crystal	space group	experimental value	theory	result
LiAgIn2Te4	I-42m	-	r²SCAN	shear modulus 13 GPa; Young's modulus 35 GPa
Ba<sub>3</sub>Bi<sub>2</sub>Te<sub>2</sub>S<sub>4</sub>	#166	-	r²SCAN+rVV10	shear modulus 20.6 GPa; Young's modulus 51.9 GPa; Poisson ratio 0.26; density 5.67 g/cm³; hydrostatic bulk modulus 35.7 GPa; universal anisotropy index 1.4
Mg<sub>2</sub>InSb<sub>2</sub>	#164	-	r²SCAN+rVV10	shear modulus 11.1 GPa; Young's modulus 30.6 GPa; Poisson ratio 0.38; density 4.89 g/cm³; hydrostatic bulk modulus 42.1 GPa; universal anisotropy index 6.0
SrLa2Mn2O7	I4/mmm	-	r²SCAN+U	shear modulus 75.1 GPa; Young's modulus 194 GPa; Poisson ratio 0.29; density 6.24 g/cm³; hydrostatic bulk modulus 158 GPa; universal anisotropy index 0.13
barium thioaluminate	#125	-	r²SCAN+rVV10	shear modulus 22.2 GPa; Young's modulus 55.7 GPa; Poisson ratio 0.26; density 3.01 g/cm³; hydrostatic bulk modulus 37.1 GPa; universal anisotropy index 0.57
rocksalt gallium(II) telluride	#225	GaTe (C2/m): bulk modulus 36.1 GPa (high-pressure diffraction); GaTe (monoclinic, C2/m): density 5.44 g/cm³	r²SCAN	shear modulus 23.1 GPa; Young's modulus 60.5 GPa; Poisson ratio 0.31; density 6.52 g/cm³; hydrostatic bulk modulus 53.8 GPa; universal anisotropy index 0.01
BaSr3Zn2	P4mm	-	r²SCAN	shear modulus 12.1 GPa; Young's modulus 29.7 GPa; Poisson ratio 0.23; density 3.78 g/cm³; hydrostatic bulk modulus 18.2 GPa; universal anisotropy index 0.16
CuSc5Se4	I4/m	-	r²SCAN	shear modulus 50.6 GPa; Young's modulus 126 GPa; Poisson ratio 0.24; density 4.98 g/cm³; hydrostatic bulk modulus 81.3 GPa; universal anisotropy index 0.51